{"formula": "Sc2HfN3", "sg": "P-3m1", "xc": "r2SCAN meta-GGA", "reflectance (450 nm) [%]": 16, "reflectance (550 nm) [%]": 1, "reflectance (633 nm) [%]": 68, "reflectance (650 nm) [%]": 75}
{"formula": "B6C", "sg": "R-3m", "case": "V_{C}^{0}, C-rich", "xc": "r2SCAN meta-GGA", "unrelaxed formation energy [eV]": 1.82}
{"formula": "BaCrThN4", "sg": "P21/m", "xc": "r2SCAN+SOC", "valence spin splitting [meV]": 0.00, "valence spin splitting coefficient α [eV Å]": 0.00, "conduction spin splitting [meV]": 0.00, "conduction spin splitting coefficient α [eV Å]": 0.00}
{"formula": "C12H16N6O2", "sg": "C2/c", "xc": "r2SCAN+rVV10", "energy above hull [meV/atom]": 168, "cohesive energy [eV/atom]": 4.76, "density [g/cm³]": 1.41}
{"formula": "Sr2HgPBi", "sg": "P21/m", "xc": "HISS", "volume [Å³ per atom]": 33.0}
{"formula": "CaCu3Ni4O12", "sg": "Im-3", "xc": "r2SCAN meta-GGA", "Curie temperature [K]": 438, "mean field temperature [K]": 609, "Curie Weiss temperature [K]": 609, "magnon bandwidth [meV]": 895}
{"formula": "β-cristobalite-type GeO2", "sg": "I-42d", "xc": "r2SCAN meta-GGA", "calculated band gap [eV]": 4.45, "experimental value": "GeO2 (rutile, P42/mnm): band gap = 4.68 eV (10 K, optical absorption)"}
{"formula": "BeZn2STe2", "sg": "P63mc", "case": "+1.5% biaxial strain in the (11-20) plane", "xc": "PET-OMAD-S (machine-learned potential)", "volume [Å³ per atom]": 23.5}
{"formula": "YVCo2Sb2", "sg": "Pmn21", "xc": "r2SCAN meta-GGA", "electron mass (along a) [m_e]": 1.6, "electron mass (along c) [m_e]": 1.7, "electron mass (along b) [m_e]": 10}
{"formula": "CrCuSe4", "sg": "P2/m", "xc": "DFT-LDA", "density of states within about 0.4 eV of the Fermi level [states/eV per atom]": 0.414, "largest spin moment on one atom [μB]": 2.603}
{"formula": "K4InO3", "sg": "P-1", "xc": "r2SCAN meta-GGA", "distance to the next valence band [eV]": 0.85}
{"formula": "Ag2O3", "sg": "Fdd2", "xc": "HSE06 hybrid DFT", "calculated band gap [eV]": 1.71}
{"formula": "Ra2NpCmO6", "sg": "C2/m", "xc": "r2SCAN meta-GGA", "volume [Å³ per atom]": 17.5}
{"formula": "Ca5Ge2As6", "sg": "Pbam", "xc": "r2SCAN meta-GGA", "nearest neighbours (Ge–As) [Å]": 2.43, "nearest neighbours (Ca–As) [Å]": 2.93}
{"formula": "BaBe2N2", "sg": "I4/mcm", "xc": "HSE06 hybrid DFT", "calculated least direct gap [eV]": 2.38}
{"formula": "C12H14CaN4O8", "sg": "C2/c", "xc": "r2SCAN+rVV10 shifted to the HSE06 gap", "refractive index at long wavelengths": 1.67, "electronic permittivity": 2.79, "refractive index at 589 nm": 1.70, "birefringence at long wavelengths": 0.176, "birefringence at 589 nm": 0.193, "Abbe number": 29}